Computed values

Q: What does DFT-r2SCAN give for Zn₂InPN₄ (space group Pmn2₁)?
A: The lattice vibrational entropy at 50 K is 8.0 J/(mol K), the lattice vibrational entropy at 100 K is 33.6 J/(mol K), the lattice vibrational entropy at 200 K is 88.8 J/(mol K), the lattice vibrational entropy at 298 K is 136.8 J/(mol K), the lattice vibrational entropy at 600 K is 248.8 J/(mol K) and the lattice vibrational entropy at 1000 K is 344.0 J/(mol K).

Q: What does DFT-r2SCAN give for BaVO₂(AsO₄) (space group P2₁/c)?
A: The lattice vibrational entropy at 50 K is 18.9 J/(mol K), the lattice vibrational entropy at 100 K is 56.7 J/(mol K), the lattice vibrational entropy at 200 K is 129.6 J/(mol K), the lattice vibrational entropy at 298 K is 189.9 J/(mol K), the lattice vibrational entropy at 600 K is 320.4 J/(mol K) and the lattice vibrational entropy at 1000 K is 427.5 J/(mol K).

Q: What does r2SCAN+rVV10 give for Ba₂SrBi₂ (space group P3̄m1)?
A: The lattice vibrational entropy at 50 K is 65.5 J/(mol K), the lattice vibrational entropy at 100 K is 136.0 J/(mol K), the lattice vibrational entropy at 200 K is 218.0 J/(mol K), the lattice vibrational entropy at 298 K is 267.0 J/(mol K), the lattice vibrational entropy at 600 K is 353.5 J/(mol K) and the lattice vibrational entropy at 1000 K is 417.0 J/(mol K).

Task: estimate the r2SCAN+rVV10 result for La₂GeI₂ (space group R3̄m).
Answer: lattice vibrational entropy at 50 K 40.5 J/(mol K), lattice vibrational entropy at 100 K 102.0 J/(mol K), lattice vibrational entropy at 200 K 180.0 J/(mol K), lattice vibrational entropy at 298 K 228.5 J/(mol K), lattice vibrational entropy at 600 K 314.5 J/(mol K) and lattice vibrational entropy at 1000 K 378.0 J/(mol K)

Task: estimate the DFT-r2SCAN result for GaAlTeO₆ (space group P4₂nm).
Answer: lattice vibrational entropy at 50 K 3.6 J/(mol K), lattice vibrational entropy at 100 K 19.8 J/(mol K), lattice vibrational entropy at 200 K 72.0 J/(mol K), lattice vibrational entropy at 298 K 125.1 J/(mol K), lattice vibrational entropy at 600 K 251.1 J/(mol K) and lattice vibrational entropy at 1000 K 358.2 J/(mol K)

Task: estimate the r2SCAN+rVV10 result for HgCdSe₂ (space group R3m).
Answer: lattice vibrational entropy at 50 K 48.0 J/(mol K), lattice vibrational entropy at 100 K 92.4 J/(mol K), lattice vibrational entropy at 200 K 152.4 J/(mol K), lattice vibrational entropy at 298 K 190.0 J/(mol K), lattice vibrational entropy at 600 K 258.8 J/(mol K) and lattice vibrational entropy at 1000 K 309.6 J/(mol K)

When Al4C3 (R-3m) is measured, the standard entropy is 88.97 J/(mol K) (powder, 298.15 K, third-law integration of adiabatic calorimetry from 18 K).
Task: estimate the DFT-r2SCAN result for rhombohedral aluminum carbide (Al4C3) (space group R3̄m).
Answer: lattice vibrational entropy at 50 K 1.4 J/(mol K), lattice vibrational entropy at 100 K 11.2 J/(mol K), lattice vibrational entropy at 200 K 47.6 J/(mol K), lattice vibrational entropy at 298 K 86.1 J/(mol K), lattice vibrational entropy at 600 K 182.0 J/(mol K) and lattice vibrational entropy at 1000 K 264.6 J/(mol K)

As measured, BeI2 (phase not stated) has a standard entropy of 120 J/(mol K) (298 K).
Q: What does r2SCAN+rVV10 give for α-beryllium iodide (BeI2) (space group Ibam)?
A: The lattice vibrational entropy at 50 K is 28.8 J/(mol K), the lattice vibrational entropy at 100 K is 57.3 J/(mol K), the lattice vibrational entropy at 200 K is 94.8 J/(mol K), the lattice vibrational entropy at 298 K is 120.3 J/(mol K), the lattice vibrational entropy at 600 K is 169.5 J/(mol K) and the lattice vibrational entropy at 1000 K is 207.0 J/(mol K).

Task: estimate the DFT-r2SCAN result for bismuth magnesium titanate (Bi₂MgTiO₆) (space group R3).
Answer: lattice vibrational entropy at 50 K 25 J/(mol K), lattice vibrational entropy at 100 K 67 J/(mol K), lattice vibrational entropy at 200 K 153 J/(mol K), lattice vibrational entropy at 298 K 226 J/(mol K), lattice vibrational entropy at 600 K 380 J/(mol K) and lattice vibrational entropy at 1000 K 502 J/(mol K)

Task: estimate the r2SCAN+rVV10 result for Ag₂CdSnTe₃S (space group Cm).
Answer: lattice vibrational entropy at 50 K 85.6 J/(mol K), lattice vibrational entropy at 100 K 175.2 J/(mol K), lattice vibrational entropy at 200 K 293.6 J/(mol K), lattice vibrational entropy at 298 K 369.6 J/(mol K), lattice vibrational entropy at 600 K 506.4 J/(mol K) and lattice vibrational entropy at 1000 K 607.2 J/(mol K)

Task: estimate the r2SCAN+rVV10 result for BiCdSe₂I (space group C2/m).
Answer: lattice vibrational entropy at 50 K 50.0 J/(mol K), lattice vibrational entropy at 100 K 110.5 J/(mol K), lattice vibrational entropy at 200 K 188.0 J/(mol K), lattice vibrational entropy at 298 K 236.0 J/(mol K), lattice vibrational entropy at 600 K 322.0 J/(mol K) and lattice vibrational entropy at 1000 K 385.5 J/(mol K)

Q: What does DFT-r2SCAN give for SrAgScS₃ (space group P2₁/m)?
A: The lattice vibrational entropy at 50 K is 25.2 J/(mol K), the lattice vibrational entropy at 100 K is 70.2 J/(mol K), the lattice vibrational entropy at 200 K is 147.6 J/(mol K), the lattice vibrational entropy at 298 K is 201.0 J/(mol K), the lattice vibrational entropy at 600 K is 301.8 J/(mol K) and the lattice vibrational entropy at 1000 K is 377.4 J/(mol K).